DFT results

beta-ZrPt was studied in r2SCAN meta-GGA, where its net spin moment equals 0.00 Bohr magnetons per atom. As measured, unstrained ZnO (P63mc) has a thermal conductivity of 60 W/(m K) (300 K) and a thermal conductivity of 54 W/(m K) (single crystal, along c, 300 K). As measured, unstrained ZnO (wurtzite, P63mc) has a thermal conductivity of 60 W/(m K) (in the basal plane). wurtzite ZnO (+1.6% (0001) biaxial strain) was studied in DFT (PBEsol), where its lowest Γ-point phonon frequency excluding acoustic modes (imaginary reported as negative) equals 92.94 cm-1, its average κL at 300 K equals 46.12 W/mK, its lattice thermal conductivity perpendicular to the c axis at 300 K equals 45.44 W/mK, its lattice thermal conductivity κL along c at 300 K equals 47.48 W/mK and its average κL at 300 K (isotopically pure) equals 50.55 W/mK. Within r2SCAN meta-GGA, Be2UZrN4 (space group No. 82) is found to have a V/N of 10.6 Å^3/atom. Within r²SCAN+rVV10, KInTe2 (space group I4/mcm) (gap: own, wavelength: 589, thickness: 500) is found to have a birefringence value (Δn) at λ = 589 nm of 0.364. Within r2SCAN meta-GGA, LaCoSiH (space group P4/nmm) is found to have a net spin moment of 0.00 Bohr magnetons per atom. half-Heusler LiZnN was studied in PET-OMAD-S (machine-learned potential) (remark: without LO-TO splitting), where its highest optical phonon frequency at Γ equals 479 cm-1. ZnTi(BO3)2 (space group No. 148) was studied in HSE06 hybrid DFT, where its ΔEf equals -2.50 eV per atom. Within PET-OMAD-S (machine-learned potential), B2 IrAl (space group No. 221) is found to have a VRH shear modulus G of 113.7 GPa, a Hill-averaged Young's modulus of 292.3 GPa, a second-order elastic constant C11 of 349.7 GPa, a second-order elastic constant C12 of 165.8 GPa, a second-order elastic constant C44 of 131.0 GPa and a highest Γ-point phonon frequency of the simulation cell of 331.0 cm-1. In the lab, unstrained Th2Ag (I4/mcm) shows a band gap of 0 eV (a metal, no gap). Within r2SCAN meta-GGA, Th2Ag (space group No. 140) (using the Th2Cu cell parameters) is found to have a computed energy gap of 0.00 eV. K2CN2 (space group C2/m) was studied in HSE06+D3, where its computed smallest direct gap equals 4.81 eV, its mass density equals 2.28 g/cc and its decomposition energy (negative if stable) equals -200 meV/atom. W2Se3Te (space group P21/m) was studied in HSEsol, where its computed Eg (direct) equals 1.493 eV. Within DFT (PBEsol), W3SiC4 (space group No. 215) (using the Sn3SiC4 cell parameters) is found to have a D(E) averaged from about 0.2 eV below to about 0.2 eV above EF of 0.568 states/eV per atom. AlB2-type NbB2 (+2% uniaxial deformation along [11-20]) was studied in r2SCAN meta-GGA, where its V/N equals 9.3 Å^3/atom. Li2(N3)Br (space group No. 72) was studied in DFT (PBE), where its V/N equals 17.9 Å^3/atom. Within r²SCAN, for the best-conducting or the mean polarisation, C15 CaNi2 (space group No. 227) is found to have an energy ħω_pl of the lowest plasma resonance (highest-conductivity or mean polarisation) of 9.26 eV. BiGeTe3 (space group No. 162) was studied in r²SCAN+rVV10, where its mass density equals 6.48 g/cc, its decomposition energy (negative if stable) equals -38 meV/atom and its E_coh equals 3.01 eV per atom.